{"formula": "sodium sulfide (Na2S)", "sg": "P63/mmc", "xc": "r2SCAN", "density-of-states mass of conduction electrons [m_e]": 0.27, "conduction band effective density of states Nc at 300 K [per cm³]": 3.6e+18, "energy separation to the next conduction band [eV]": 1.74, "hole effective mass mh* [m_e]": 0.78, "hole density-of-states effective mass [m_e]": 1.0, "effective density of states in the valence band at 300 K [per cm³]": 2.6e+19}
{"formula": "indium rhodium iodide (InRhI6)", "sg": "C2", "xc": "r2SCAN+rVV10 shifted to the HSE06 gap", "calculated optical absorption onset relative to Eg [eV]": 0.28, "direct absorption onset at α = 10 μm⁻¹ [eV]": 2.54, "absorption coefficient at 589 nm from direct transitions [per μm]": 0.00, "ideal solar cell efficiency for a 0.5 μm thick absorber with direct absorption only [%]": 12.8}
{"formula": "NaGaSiO4", "sg": "I-4", "xc": "LDA", "effective mass of electrons [m_e]": 0.45}
{"formula": "barium magnesium hydride (Ba2Mg3H10)", "sg": "C2/m", "xc": "r2SCAN", "one-dimensional r.m.s. amplitude of vibration of barium atoms at 298 K [Å]": 0.102, "one-dimensional r.m.s. amplitude of vibration of magnesium atoms at 298 K [Å]": 0.101, "one-dimensional r.m.s. amplitude of vibration of hydrogen atoms at 298 K [Å]": 0.164}
{"formula": "CmTlPo2", "sg": "R-3m", "xc": "r2SCAN+rVV10", "Vzz(Tl) [×10²¹ V/m²]": -2.47, "Tl quadrupolar asymmetry parameter ηQ": 0.00, "Vzz(Po) [×10²¹ V/m²]": 8.72, "Po quadrupolar asymmetry parameter ηQ": 0.01}
{"formula": "BiInTe3", "sg": "P21/m", "xc": "r2SCAN with spin–orbit coupling", "remark": "The undoped crystal's own electrons and holes change the coefficient by 10 μV/K or more up to 10¹⁹ per cm³ at 300 K, up to 10²⁰ at 600 K and up to 10²⁰ at 900 K, and the second set's often at heavier doping and lower temperature too. Those values, of which some even have their sign reversed, hang on the gap, and on giving electrons and holes the same relaxation time. r2SCAN usually makes a gap too narrow. HSE06 gives these bands a gap of 0.24 eV", "300 K undoped thermopower along the axis of third-highest σ [μV/K]": -158, "600 K undoped thermopower along the axis of third-highest σ [μV/K]": -117, "900 K undoped thermopower along the axis of third-highest σ [μV/K]": -93}
{"formula": "intermetallic Mg4In5Sn2", "sg": "P2/m", "xc": "r2SCAN", "L* value": 93, "CIELAB a* (+ red, − green)": 0.00, "b* value": 5, "C*ab": 5}
{"formula": "nickel gallium germanide (Ni3GaGe3)", "sg": "R-3", "xc": "r2SCAN", "plasma energy ħω_p [eV]": 4.15, "rms band velocity at the Fermi level [×10⁵ m/s]": 6.31, "ρλ [×10⁻¹⁶ Ω m²]": 19.0, "minimum unscreened plasma frequency [eV]": 3.78, "largest principal value of ωp [eV]": 4.79, "resistivity–mean free path product along the best axis [×10⁻¹⁶ Ω m²]": 14.0}
{"formula": "cesium lanthanum indium bromide (CsLaIn2Br6)", "sg": "R3", "xc": "r2SCAN+rVV10", "energy above the convex hull [meV atom⁻¹]": 86, "E_coh per atom [eV atom⁻¹]": 3.48, "ρ_calc [g cm⁻³]": 4.17}
{"formula": "calcium lanthanum tantalum oxide (Ca2LaTaO6)", "sg": "R-3", "case": "at 10 GPa", "xc": "HSE06", "calculated VBM–CBM gap [eV]": 5.36}
{"formula": "γ-Cu3SbS3", "observed": "Cu3SbS3 (P21/c): formation enthalpy -219 kJ/mol (powder, 298 K, EMF with a Cu+ solid electrolyte)", "xc": "r2SCAN", "formation energy [eV atom⁻¹]": -0.27}
{"formula": "intermetallic YCr4Fe8", "sg": "I4/mmm", "xc": "r2SCAN with spin–orbit coupling", "local orbital moment on Cr for spin quantisation along the c axis [μ_B]": -0.010, "Y orbital magnetic moment (spin quantization axis along a) [μ_B]": -0.003, "Cr orbital magnetic moment (spin quantization axis along a) [μ_B]": -0.007}
{"formula": "BaSiO3 (110)", "sg": "C2/c", "case": "terminated by half a plane of Ba, with O, O, Ba and Si beneath, from the bulk band edges", "xc": "r2SCAN", "CBM depth below vacuum [eV]": 0.50}
{"formula": "Cu2HgSiTe3Se", "sg": "Cm", "case": "Hg monovacancy", "xc": "HSE06", "(0/-) acceptor level above the valence band [eV]": 0.02, "(0/-) acceptor level below the conduction band [eV]": 0.68, "(-/2-) double acceptor level above the valence band [eV]": 0.08, "(-/2-) double acceptor level below the conduction band [eV]": 0.62}
{"formula": "VO2F", "sg": "P1", "xc": "r2SCAN with spin–orbit coupling", "SOC-induced valence-band spin splitting [meV]": 0.00, "SOC-induced conduction-band spin splitting [meV]": 3}
{"formula": "lithium radium rhenium oxide (LiRa2ReO6)", "sg": "Fm-3m", "xc": "revTPSS", "formation energy [eV atom⁻¹]": -2.27}
{"formula": "CeZnIn", "sg": "P63/mmc", "case": "+0.75% biaxial strain in the (11-20) plane", "xc": "r2SCAN", "remark": "doubtful: it relaxed to a cell whose proportions differ from the given one's by over 8%", "magnetization M [μ_B/atom]": 0.40}
{"formula": "BaLa2ZnS5", "sg": "I4/mcm", "xc": "r2SCAN with spin–orbit coupling", "carrier concentration n = p in the undoped material at 900 K [per cm³]": 9.8e+14}
{"formula": "interface of Al0.75Ga0.25P with GaP, pseudomorphic on Al0.75Ga0.25P(001)", "xc": "HSE06 with spin–orbit coupling", "CBO (GaP − Al0.75Ga0.25P) [eV]": 0.396, "VBO (Al0.75Ga0.25P − GaP) [eV]": -0.468, "calculated band gap of Al0.75Ga0.25P [eV]": 2.242, "calculated band gap of GaP [eV]": 2.169}
{"formula": "Zn(NO3)2·2H2O", "sg": "P21/c", "case": "electron carriers", "xc": "HSE06 with spin–orbit coupling", "remark": "The electrons are so heavy that they may hop rather than move in bands, which the calculation assumes", "maximum PF/τ at 300 K [×10¹⁰ W/(m K² s)]": 13, "maximum PF/τ at 600 K [×10¹⁰ W/(m K² s)]": 16, "maximum PF/τ at 900 K [×10¹⁰ W/(m K² s)]": 14}
{"formula": "interface of β-Al1.5In0.5O3 with β-Ga2O3, pseudomorphic on β-Ga2O3(010)", "xc": "a dielectric-dependent hybrid with spin–orbit coupling", "CBO (β-Ga2O3 − β-Al1.5In0.5O3) [eV]": -0.812, "calculated band gap of β-Al1.5In0.5O3 [eV]": 6.08, "calculated band gap of β-Ga2O3 [eV]": 5.04}
{"formula": "SrPd2In", "sg": "P63/mmc", "case": "-1% uniaxial strain along [11-20]", "xc": "HSE06", "lowest zone-centre optic mode frequency (negative when imaginary) [1/cm]": 36.02}
{"formula": "Cd2Sn2AsP3", "sg": "C2", "xc": "r2SCAN+rVV10", "one-dimensional r.m.s. amplitude of vibration of cadmium atoms at 0 K [Å]": 0.046, "one-dimensional r.m.s. amplitude of vibration of tin atoms at 0 K [Å]": 0.039, "one-dimensional r.m.s. amplitude of vibration of arsenic atoms at 0 K [Å]": 0.043, "one-dimensional r.m.s. amplitude of vibration of phosphorus atoms at 0 K [Å]": 0.050}
{"formula": "silver indium gallium selenide (Ag3InGa2Se6)", "sg": "I-4", "xc": "HSE06 with spin–orbit coupling", "undoped conductivity σ divided by scattering time τ at 900 K [×10¹⁸ per Ω m s]": 0.0027}
{"formula": "Pb0.625Fe0.375S", "sg": "Fm-3m", "case": "random-alloy phase", "xc": "r2SCAN+rVV10", "remark": "The cell didn't keep the structure that is given, since its atoms moved up to 1.3 Å from their sites and it was strained by 6%, so its values are those of a distorted form", "average volume per atom [Å3/atom]": 23.5}
{"formula": "CuAlS2", "sg": "P-4m2", "case": "S vacancy, in the growth that favours it most", "xc": "r2SCAN with HSE06 band edges", "E_f(q = +2, EF = E_VBM) [eV]": 1.44, "E_f(q = 0, EF = E_VBM) [eV]": 2.22, "E_f(q = -1, EF = E_VBM) [eV]": 3.96, "E_f(q = -2, EF = E_VBM) [eV]": 7.11, "E_f(q = -3, EF = E_VBM) [eV]": 10.38}
{"formula": "rubidium zirconium fluoride (Rb6ZrF12)", "sg": "R-3", "xc": "r2SCAN", "shortest Zr–F bond length [Å]": 2.02, "dNN(F–F) [Å]": 2.38, "shortest Rb–F bond length [Å]": 2.73}
{"formula": "Sc6RhBi2", "sg": "P-62m", "xc": "r2SCAN", "C11 [GPa]": 127, "C12 [GPa]": 52.3, "C13 [GPa]": 50.9, "C33 [GPa]": 109, "C44 [GPa]": 48.1}
{"formula": "Rb2SrSe2O8", "sg": "R-3m", "xc": "mBEEF", "remark": "doubtful: it includes the strain energy of another functional's geometry", "formation energy [eV atom⁻¹]": -1.79}
{"formula": "Mn3Co4Sn", "sg": "I4/mmm", "xc": "r2SCAN, from the Fermi surface", "⟨ħω_p⟩ [eV]": 2.84}
{"formula": "Ba6PtRu2O12Cl2", "sg": "P-3m1", "xc": "r2SCAN", "Vzz(Ru) [×10²¹ V/m²]": 0.105, "Ru quadrupolar asymmetry parameter ηQ": 0.99, "size of the Ru NMR quadrupolar coupling CQ [MHz]": 1.17, "highest zero-field quadrupole resonance frequency of the Ru nuclei [MHz]": 0.311, "Vzz(Cl) [×10²¹ V/m²]": -0.40, "Cl quadrupolar asymmetry parameter ηQ": 0.03}
{"formula": "zirconium telluride (Zr2Te3)", "sg": "R-3", "xc": "r2SCAN", "average volume per atom [Å3/atom]": 28.9}